Calculated properties

r²SCAN+rVV10 gives Sr6SbSe4 [#63] a mean atomic volume of 33 Å³/atom. r2SCAN gives orthorhombic ZnGeN2 [Pna21] a magnetic moment per atom of 0.0 μ_B/atom. r2SCAN gives Hg2PdCs2H4 [#139] a Cs 5p orbital occupancy per atom of 6.0, an occupied Cs 5p band centre relative to the VBM of -9.99 eV, a Pd 4d orbital occupancy per atom of 9.3, an occupied Pd 4d band centre relative to the VBM of -3.48 eV, a Hg 5d orbital occupancy per atom of 10 and an occupied Hg 5d band centre relative to the VBM of -7.34 eV. HSEsol predicts that sodium zinc arsenate [#82] has a computed VBM–CBM gap of 4.9 eV. r2SCAN gives VIr6Sc17O36 [#1] a heat of formation of -3.0 eV per atom. r2SCAN predicts that Sn4Mg [#139] has a Sn 5s orbital occupancy per atom of 1.5, an E_F-referenced center of mass of the occupied Sn 5s partial DOS of -7.21 eV, a Sn 5p orbital occupancy per atom of 2.8 and an E_F-referenced center of mass of the occupied Sn 5p partial DOS of -2.81 eV. r2SCAN gives CdAg2GeS4 [#33] a powder SHG coefficient of 11.0 pm/V, a largest nonlinear optical coefficient d with fundamental and second harmonic polarised in the same direction of 23.8 pm/V and a Miller's delta of 0.075 pm/V. r2SCAN predicts that S4O11 [#1] has a shear modulus of 5 GPa and a modulus of elasticity of 13 GPa. r2SCAN gives TlLiKF5 [#15] a formation energy relative to the convex hull of 37 meV atom⁻¹, an atomization energy per atom of 3.68 eV per atom, a density of 4.37 g/cm3 and a DFT+SOC formation energy of -2.552 eV per atom. r2SCAN gives Zr4PtN2 [Cmcm] an absorptive part of the interband relative permittivity at 0.5 eV of 56, an absorptive part of the interband relative permittivity at 0.75 eV of 45, an absorptive part of the interband relative permittivity at 1 eV of 31, an absorptive part of the interband relative permittivity at 1.25 eV of 26, an absorptive part of the interband relative permittivity at 1.5 eV of 21 and an absorptive part of the interband relative permittivity at 2 eV of 16. r2SCAN predicts that MoNiPt14 [P4/mmm] has a Mo–Pt nearest-neighbor distance of 2.72 Å, a Ni–Pt nearest-neighbor distance of 2.72 Å and a smallest platinum–platinum separation d_min of 2.72 Å. r²SCAN+rVV10 gives Fr2NaAmI6 [Fm-3m] an electric field gradient V_zz at Fr of -0.72 ×10²¹ V/m², a η of the EFG at Fr of 0.00, an electric field gradient V_zz at Na of 0.00 ×10²¹ V/m², an electric field gradient V_zz at I of 12.5 ×10²¹ V/m², a η of the EFG at I of 0.24 and a magnitude of the I quadrupole coupling constant of 207 MHz. r2SCAN predicts that a dilute Ba impurity in Ga4Mn [#229] (remark: it replaces Mn) has an enthalpy of solution at saturation of 4.09 eV and a relaxation volume ΔV_rel of 34.2 Å³ per solute atom. r2SCAN predicts that PbAl5Ra5 [#187] has an Al 3p orbital occupancy per atom of 2.7, an E_F-referenced center of mass of the occupied Al 3p partial DOS of -2.37 eV, a Pb 6s orbital occupancy per atom of 1.8, an E_F-referenced center of mass of the occupied Pb 6s partial DOS of -7.99 eV, a Pb 6p orbital occupancy per atom of 4.2 and an E_F-referenced center of mass of the occupied Pb 6p partial DOS of -1.18 eV. Measurements on LaGaO3 (Pnma) find a = 5.486, b = 7.764, c = 5.514 Å (diffraction, on the paper's own axes). optB86b-vdW gives orthorhombic LaGaO3 [Pnma] a cell length a of 5.530 Å, a lattice parameter b of 7.820 Å and a c of 5.534 Å. r2SCAN predicts that ZnYSi [#194] has a real dielectric function ε_1(633 nm) of 5.9 and an imaginary relative permittivity (2nk) at 633 nm of 20.